r2SCAN+rVV10 predicts that tetragonal Ca₂BiAs₂ [P4/mbm] has a volume of 25.4 Å³/atom.

SG4 gives BaAl4GeSi2 [P4/mmm] a volume of 20.8 Å³/atom.

HSE06 hybrid DFT predicts that orthorhombic Mg₂CdS₂Se [Cmc2₁] has a volume of 24.7 Å³/atom.

r2SCAN+rVV10 predicts that monoclinic CsLiPbS₂ [C2/m] has a volume of 30.4 Å³/atom.

r2SCAN+rVV10 predicts that monoclinic MgTi₃Se₆ [C2/m] has a volume of 21.5 Å³/atom.

r2SCAN meta-GGA gives TaNb4Mn5 [P4/mmm] a volume of 14.2 Å³/atom.

r2SCAN meta-GGA gives InGa2AlP3Sb [Cm] a volume of 23.7 Å³/atom.

r2SCAN meta-GGA gives CuMoO₄-III [P1̄] (-1.5% isotropic strain within the (010) plane) (remark: not the ground state) a volume of 10.9 Å³/atom. As measured, unstrained CuMoO4 (P-1) has a volume of 11.13 Å³/atom (diffraction).

r2SCAN meta-GGA predicts that cubic TlRhO₃ [Fd3̄m] has a volume of 12.9 Å³/atom.

DFT (PBEsol) gives orthorhombic BaSnZnSb₂ [Cmc2₁] a volume of 30.0 Å³/atom.

r2SCAN+rVV10+SOC predicts that trigonal ScCu₃P₂ [P3̄m1] has a volume of 13.7 Å³/atom.

r2SCAN meta-GGA gives orthorhombic YZrPt₂ [Amm2] a volume of 20.4 Å³/atom.